Task: estimate the r2SCAN+rVV10 result for Pb2KCl6 (#136).
Answer: calculated band gap including spin-orbit coupling 0.00 eV

Task: estimate the r2SCAN result for SnZnK2F6 (#148).
Answer: average Bader volume per K atom 19.5 Å3, average Bader volume per Zn atom 8.6 Å3, average Bader volume per Sn atom 18.8 Å3 and average Bader volume per F atom 15.6 Å3

As measured, PdCu (Pm-3m) has a resistivity of 5.48 μΩ cm (polycrystal, 295 K, resistometry).
Task: estimate the r2SCAN result for B2 PdCu (Pm-3m).
Answer: room-temperature resistivity 3.7 μΩ cm

Q: What does r2SCAN+U give for NiSiF6 (#148)?
A: The F_vib(50 K) is 71 meV per atom, the F_vib(100 K) is 69 meV per atom, the F_vib(200 K) is 61 meV per atom, the F_vib(298 K) is 46 meV per atom, the F_vib(600 K) is -35 meV per atom and the F_vib(1000 K) is -197 meV per atom.